Calculated properties

CaZn2P2 [P-3m1, No. 164]
functional: hybrid DFT (HSE06)
computed band gap: 1.55 eV

CsCl-type BeNi
functional: PET-OMAD-S (machine-learned potential)
volume: 8.6 Å³ per atom

rorisite (CaFCl) [P4/nmm, No. 129], biaxial ε∥ = +1.5%, (001) plane
functional: DFT (r2SCAN)
remark: doubtful
hole mass (harmonic mean over directions): 1.712 m_e

KHg2AlTe4 [I-42d, No. 122]
functional: DFT (PBE)
magnetic moment: 0.00 μB per atom

PrB2C2 [I4/mcm, No. 140]
functional: DFT (r2SCAN)
volume: 11.3 Å³ per atom
experiment: PrB2C2 (P4/mbm): volume 11.07 Å³/atom (diffraction)

CaMg2As2 [P-3m1, No. 164]
functional: DFT-LDA
electron effective mass: 0.34 electron masses

RuOCl2 [Immm, No. 71], sheet, 1 layer thick
functional: DFT-LDA
remark: doubtful
cleavage energy: 0.22 J/m²

Li2ZrBr4Cl2 [C2/c, No. 15]
functional: hybrid DFT (HSE06)
computed band gap: 3.97 eV

Cu2MnFeS4 [I-42m, No. 121]
functional: DFT (r2SCAN)
remark: the magnetic order is undecided
magnetic moment: 0.08 μB per atom

mercury(II) orthoborate (Hg3(BO3)2) [R-3c, No. 167]
functional: DFT (r2SCAN)
electronic permittivity by r2SCAN: 3.85

RuRhAgAl [F-43m, No. 216]
functional: DFT (PBEsol)
volume: 14.2 Å³ per atom

sodium magnesium hydride (NaMgH3) [R-3c, No. 167]
functional: r2SCAN+rVV10
formation energy: -0.31 eV per atom
experiment: NaMgH3 (Pnma): formation enthalpy -145 kJ/mol (from hydrogen's equilibrium pressures)

zircon-type ZrSiO4
functional: DFT (r2SCAN)
computed band gap: 5.23 eV
experiment: band gap 6.5 eV (body-centred tetragonal, approximate experimental value)

Zr2CN [P-3m1, No. 164]
functional: DFT (PBEsol)
resistivity from phonons at 300 K (in the basal plane): 36.84 μΩ cm
resistivity from phonons at 300 K (along c): 18.58 μΩ cm
electron-phonon coupling constant λ: 0.528
electrons' mean free path at 300 K: 5.696 nm

LiMgPdSn [F-43m, No. 216]
functional: DFT-LDA
remark: without LO-TO splitting
highest zone-center phonon: 356 cm⁻¹

LiZr5Sn3 [P63/mcm, No. 193]
functional: DFT (PBE)
formation energy: -0.46 eV per atom

LaPd2Bi2 [P4/nmm, No. 129]
functional: DFT (r2SCAN)
highest vibration at Γ, without the longitudinal shift: 175 cm⁻¹
lowest optical vibration: -39 cm⁻¹

Li3CoCr2O6 [C2/m]
functional: r2SCAN+U
volume: 8.5 Å³ per atom

LiSnSb [F-43m, No. 216], wavelength: 250, thickness: 10
functional: DFT (PBEsol)
redness a*: 0.00
yellowness b*: 2
chroma C*: 2
share of sunlight that a flat surface absorbs: 10 %
transmittance of daylight through a film 10 nm thick: 25 %
width of the hyperbolic range of photon energy: 0.00 eV

BaGa2SnSe6 [P1, No. 1]
functional: DFT (PBEsol)
density: 5.30 g/cm³
experiment: BaGa2SnSe6 (trigonal, R3): density 5.253 g/cm³ (153 K, X-ray density)

SrSi2O2N2 [Cmc21, No. 36]
functional: r2SCAN+rVV10
density: 3.96 g/cm³
energy above competing phases: 26 meV/atom
cohesive energy: 6.16 eV/atom
experiment: SrSi2O2N2 (P1): density 3.77 g/cm³ (Eu2+-activated phosphor)

CrB2O3F2 [Cm]
functional: r2SCAN+rVV10
density: 3.44 g/cm³
energy above competing phases: 42 meV/atom
cohesive energy: 5.97 eV/atom

NaSbF4 [P2/c]
functional: DFT (r2SCAN)
magnetic moment: 0.00 μB per atom

TaHfC2 [P-3m1, No. 164], fixed TaNbC2 cell
functional: DFT (r2SCAN)
resistivity from phonons at 300 K (in the basal plane): 29.71 μΩ cm
resistivity from phonons at 300 K (along c): 21.41 μΩ cm
electron-phonon coupling constant λ: 0.662
electrons' mean free path at 300 K: 5.184 nm

TiSiC2 [R3m, No. 160]
functional: PET-MAD-S 1.6+D3(BJ) (machine-learned potential)
volume: 11.5 Å³ per atom

CoFe [P-6m2, No. 187]
functional: DFT (PBE)
remark: doubtful
largest spin moment on one atom: 0.475 μB
experiment: CoFe (Pm-3m): ordered moment 2.9 μB (for Fe)

Li3BiS3 [P21/m]
functional: r2SCAN+rVV10
formation energy: -1.10 eV per atom

BC6 [R-3, No. 148]
functional: DFT (r2SCAN)
formation energy: 0.24 eV per atom

TbNiGa2 [Cmcm]
functional: DFT (PBE)
bulk modulus: 92 GPa

Cs2SrI2Cl2 [I4/mmm, No. 139]
functional: hybrid DFT (HSE06)
computed band gap: 5.26 eV

rock-salt silver(I) chloride [Fm-3m, No. 225]
functional: GW (G0W0@PBE)
computed band gap: 2.13 eV
experiment: band gap 3.27 eV (indirect)

zinc zirconate (ZnZrO3) [R3c, No. 161]
functional: DFT (r2SCAN)
magnetic moment: 0.00 μB per atom